Computed values

Ti$_3$La$_4$O$_{12}$ (R$\bar{3}$), (0001) biaxial strain, ε$_∥$ = +1.6%, ε$_⊥$ = 0 by GW (G0W0 from HSE06) -> calculated energy gap 4.89 eV; vs measured: unstrained Ti3La4O12 (R-3): band gap 3.95 eV (powder, diffuse reflectance onset)
pyrophosphoryl fluoride (P$_2$O$_3$F$_4$) (Pcca) by r²SCAN+rVV10 shifted to the HSE06 gap -> index of refraction for a-polarized light (589 nm) 1.44, n$_b$(589 nm) 1.49, c-axis refractive index at 589 nm 1.43
Ba2UZnO6 (Fm-3m), +3% biaxial strain in the (001) plane by PBEsol+SOC -> mean atomic volume 14.9 Å^3/atom
RuMo$_4$B$_4$ (C2/m) by r2SCAN -> heat of formation -0.43 eV atom⁻¹
SnGaCu$_2$Te$_4$ (I$\bar{4}$2m) by r²SCAN+rVV10 -> heat of formation -0.18 eV atom⁻¹
IrSrGeSi$_2$ (I4mm) by r2SCAN -> wavelength of the reflectance dip 440 nm, reflectance at the local minimum of the reflection spectrum 42 %
PtHf$_3$C$_2$ (P2$_1$/m) by r2SCAN -> mean atomic volume 14.6 Å^3/atom
SnHgK$_2$ (Cmcm) by r2SCAN -> mean atomic volume 37.6 Å^3/atom
Ag$_3$Co$_5$ (Cmmm) by N12 -> heat of formation 0.42 eV atom⁻¹
HfTaS2Se2, Ti substituting for Hf in a sheet, 1 in 6 by LDA (remark: doubtful) -> vacuum work function 5.25 eV
Mg$_2$SrP$_2$ (I4/mmm) by HSE06 -> m$_e$* 0.28 m_0
cubic BaS(100) deposited on orthorhombic BaSi$_2$O$_5$(100) by r²SCAN+rVV10 -> separation work 0.606 J m-2, minimum atom–atom distance between film and substrate 2.84 Å, potential step due to the interface dipole 1.55 eV
RhRu$_3$Y$_2$ (R$\bar{3}$m) by r2SCAN -> ⟨q$_{Bader}$⟩(Y) 1.63 e, ⟨q$_{Bader}$⟩(Ru) -0.74 e, ⟨q$_{Bader}$⟩(Rh) -1.03 e
Ag$_3$GeTe$_4$ (I$\bar{4}$2m) by r²SCAN+rVV10 -> unscreened plasma energy of the conduction electrons 2.71 eV, lowest unscreened intraband plasma energy over electric-field directions 2.66 eV, position of the lowest plasmon resonance 13.41 eV, solar absorptivity of the opaque material 69 %, daylight transmission at 10 nm thickness 66 %, hyperbolic window width 0.00 eV
BaPt5Ge2 (Immm) by r2SCAN -> increase in Raman shift of the highest-energy Raman-allowed mode under a linear compression of 1% 13.7 1/cm
Ge2S3 (R-3) by rVV10 -> mean atomic volume 21.8 Å^3/atom